Simulation summary

- Rh2Ti (#65): GAM volume 14.6 Å³/atom
- AuPd3Zr8 (#123): DFT-r2SCAN electrons per atom (filled shells, Zr 4d) 3.0, band centre from the Fermi level (filled shells, Zr 4d) -1.71 eV, electrons per atom (filled shells, Pd 4d) 9.2, band centre from the Fermi level (filled shells, Pd 4d) -3.83 eV, electrons per atom (filled shells, Au 5d) 9.6, band centre from the Fermi level (filled shells, Au 5d) -5.25 eV
- body-centered tetragonal indium metal: r2SCAN+D4 volume 25.9 Å³/atom; vs experimental value: volume = 26.14 Å³/atom (diffraction)
- CrCs2RhS4 (#15): r2SCAN+rVV10 mean electron effective mass 10.00 m_e
- In2AlAsSe3 (Cm), at 600 K: r2SCAN+rVV10 lattice thermal conductivity within one 100 nm grain (a) 1.1 W/(m K), lattice thermal conductivity within one 100 nm grain (b) 2.4 W/(m K), lattice thermal conductivity within one 100 nm grain (c) 1.2 W/(m K)
- a-Hf0.72Si0.19Zr0.09O0.8N0.8: r2SCAN+rVV10 (remark: a learned potential made the glass) density 8.50 g/cm³
- Fe3MnNiPt (#25), at 2.5 GPa: DFT-HSE06 net magnetic moment 2.41 μB/atom
- AlNi14Ta (#123): DFT-r2SCAN site moments (Ta) -0.10 μB
- AsF5H6N2 (#40): r2SCAN+rVV10 energy above hull 90 meV/atom, cohesive energy 3.52 eV/atom, density 2.72 g/cm³
- WO(BO3) (C2/m): r2SCAN+U (remark: the magnetic order is undecided) largest atomic moment 0.37 μB, magnetisation 0.16 T, lead of parallel spins over the best other order 1 meV per magnetic atom
- double perovskite Ba2NbO6Sc: DFT-r2SCAN lowest optical phonon at the zone centre (negative if imaginary) 109.8 cm⁻¹, mean electronic relative permittivity 4.757, long-wavelength refractive index (mean over directions) 2.181, birefringence (extraordinary less ordinary index) 0.000
- Fe6Si5V (#71): DFT-r2SCAN nearest neighbours (Fe–Si) 2.37 Å, nearest neighbours (V–Fe) 2.40 Å
- AlIrSc (#189): PET-OMat-S (machine-learned potential) (remark: doubtful: it relaxed to a cell whose proportions differ from the given one's by over 8%; without LO-TO splitting) highest zone-center phonon frequency 359 cm-1
- Al3Hf3Rh2 (#189): DFT-r2SCAN theoretical band gap with spin-orbit coupling 0.00 eV
- Ca3SeS2 (P-3m1), interstitial Se: DD-RSH-CAM transition level above valence band (+2/+1) 0.67 eV, transition level below conduction band (+2/+1) 3.17 eV, transition level above valence band (+1/0) 0.75 eV, transition level below conduction band (+1/0) 3.09 eV
- YSc2Mg3 (P4/mmm): DFT-r2SCAN theoretical band gap 0.00 eV
- CsGeRbSSe2 (#12): DFT-HSE06 theoretical band gap 2.62 eV
- NbO2 (P21/c): DFT-r2SCAN elastic constant (C44) 83.6 GPa, elastic constant (C55) 137 GPa, elastic constant (C66) 77.7 GPa, elastic constant (C15) 16.2 GPa, elastic constant (C25) 29.1 GPa, elastic constant (C35) 38.6 GPa
- tetragonal CuInS2(101) with an orthorhombic BaPdS2(110) overlayer: r2SCAN+rVV10 work of separation 0.658 J/m², shortest distance across 2.63 Å, interface dipole -2.22 eV
- perovskite sodium metaantimonate (#62): r2SCAN+rVV10 net magnetic moment 0.00 μB/atom
- As2Ca2Eu2O (#35), 2 + 2 superlattice: DFT-PBEsol formation energy -1.72 eV/atom
- La2N4U (#55): DFT-r2SCAN electrons per atom (filled shells, U 5f) 2.6, band centre from the valence band top (filled shells, U 5f) -1.26 eV, electrons per atom (filled shells, N 2p) 3.8, band centre from the valence band top (filled shells, N 2p) -1.80 eV
- Ag2Rb2S3SeZr (#1): r2SCAN+rVV10 energy above hull 39 meV/atom, cohesive energy 4.05 eV/atom, density 4.37 g/cm³
- AlAs4K6LiMg4Sb2 (#21): r2SCAN+rVV10 volume 27.4 Å³/atom
- Hf2Sb (#139): DFT-r2SCAN nearest neighbours (Hf–Sb) 3.04 Å
- UNCl (uranium nitride chloride) (#129): DFT-r2SCAN energy above hull 0.0 meV/atom, cohesive energy 5.89 eV/atom, density 8.77 g/cm³, formation energy with spin-orbit coupling -2.041 eV/atom
- BaSO3 (barium sulphite) (#6): DFT-r2SCAN powder d 0.89 pm/V, largest d with pump and harmonic polarised alike 1.55 pm/V, Miller ratio 0.122 pm/V
- ordered SrSi0.5Ge0.5O3 (#4): DFT-PBEsol bulk modulus 59 GPa
- CuIn4Ni3 (#229): DFT-r2SCAN lowest optical phonon at the zone centre (negative if imaginary) 30.20 cm⁻¹
- ordered Cs2ZnSn0.5Ge0.5Te4 (#2): r2SCAN+rVV10 net magnetic moment 0.00 μB/atom
- TiZn3 (P4/mmm): r2SCAN+SOC volume 14.5 Å³/atom; vs experimental value: TiZn3 (Pm-3m): volume = 15.20 Å³/atom (diffraction)
- ZnSe (zinc monoselenide) (#160), (11-20) surface plane, ZnSe-terminated, with ZnSe beneath: DFT-r2SCAN tensile surface stress averaged over directions 0.2 N/m